DFT results

DFT-r2SCAN gives RhIr2Al4 (space group R-3m) a volume of 14.8 Å³/atom.
DFT-r2SCAN predicts that Ti2Pt2Cu (space group P4/mbm) has a volume of 15.9 Å³/atom.
r2SCAN+rVV10 predicts that CsBaYCl6 (space group P-31c) has a volume of 37.5 Å³/atom.
DFT-r2SCAN predicts that Ti2V5Mo4 (space group C2/m) has a volume of 14.6 Å³/atom.
PET-OMat-S (machine-learned potential) predicts that 4H-germanium carbide (space group P63mc) has a volume of 12.2 Å³/atom.
DFT-r2SCAN gives LaMgZnIn (space group F-43m) a volume of 24.5 Å³/atom.
r2SCAN+rVV10 gives InGa5BAs7 (space group R3m) (+3% strain applied along the [0001] axis) a volume of 22.4 Å³/atom.
r2SCAN+rVV10 gives NiTi2Te5 (space group Pm) a volume of 25.6 Å³/atom.
r2SCAN+rVV10 predicts that C10H20Cl3NbO2 (space group P-1) has a volume of 9.6 Å³/atom.
rVV10 gives C4H3Cl2NS (space group P21/c) (at 1.5 GPa) a volume of 12.9 Å³/atom. Experimentally, C4H3Cl2NS (P21/c) at ambient pressure has a volume of 15.05 Å³/atom (293 K, diffraction).
SOGGA gives RuPd2NiGe2 (space group P-4m2) (+1.5% strain applied along the [001] axis) a volume of 14.0 Å³/atom.
DFT-PBEsol predicts that Ba2NiO2F2 (space group I4/mmm) has a volume of 16.2 Å³/atom.
DFT-r2SCAN predicts that Ti2PdNi3Al2 (space group P3m1) (-1% strain applied along the [1-100] axis) has a volume of 13.7 Å³/atom.
DFT-r2SCAN gives Cu4Au5Zn4 (space group I4/m) a volume of 14.7 Å³/atom.
r2SCAN+rVV10 predicts that FrCuUTe3 (space group Cmcm) has a volume of 35.6 Å³/atom.
DFT-r2SCAN gives Ba2Cu4SnSb3 (space group P-4m2) a volume of 23.5 Å³/atom.
r2SCAN+rVV10 predicts that Rb3LiCu2Cl8 (space group C2/m) has a volume of 26.6 Å³/atom.
DFT-HSE06 gives Na2MgNb4O8 (space group R-3m) a volume of 11.3 Å³/atom.
DFT-HSE06 predicts that Ba8HfGe7O24 (space group P1) (without spin polarization) has a volume of 17.4 Å³/atom.
r2SCAN+rVV10 gives rock-salt rubidium fluoride a volume of 21.8 Å³/atom. When it is measured, the volume is 22.43 Å³/atom (diffraction).
r2SCAN+rVV10 gives SiP2N4S (space group Cc) a volume of 12.3 Å³/atom.
DFT-r2SCAN gives Sc2RhCuAl4 (space group Amm2) a volume of 16.6 Å³/atom.
r2SCAN+rVV10 predicts that In4Te3Se (space group Pmn21) has a volume of 36.6 Å³/atom.
r2SCAN+rVV10 gives Ba2InBi3 (space group Pnma) a volume of 36.9 Å³/atom.
DFT-r2SCAN predicts that Ti4Mn3Co (space group P4/mmm) has a volume of 13.4 Å³/atom.
optB88-vdW gives Ti6PtAg (space group Pm-3) a volume of 16.3 Å³/atom.
r2SCAN+rVV10 predicts that C14H12ClNO3 (space group P-1) has a volume of 9.5 Å³/atom.
DFT-r2SCAN predicts that Ta3GeC (space group Cmcm) has a volume of 14.5 Å³/atom.
DFT-r2SCAN gives Ca2PdGa7 (space group P-4m2) a volume of 19.3 Å³/atom.
r2SCAN+D4 predicts that Hg2Zn3S4Se (space group R3m) has a volume of 22.3 Å³/atom.
DFT-r2SCAN predicts that CaHfSiO5 (space group C2/c) has a volume of 12.7 Å³/atom.
DFT-PBEsol predicts that Ca4As2BrI (space group R-3m) has a volume of 28.6 Å³/atom.